The first ionization energy of scandium is 633 kJ/mol. The first ionization energy of titanium is 659 kJ/mol. What is the first ionization energy of Cf? It is 606 kJ/mol. The element silver has a first ionization energy of 731 kJ/mol.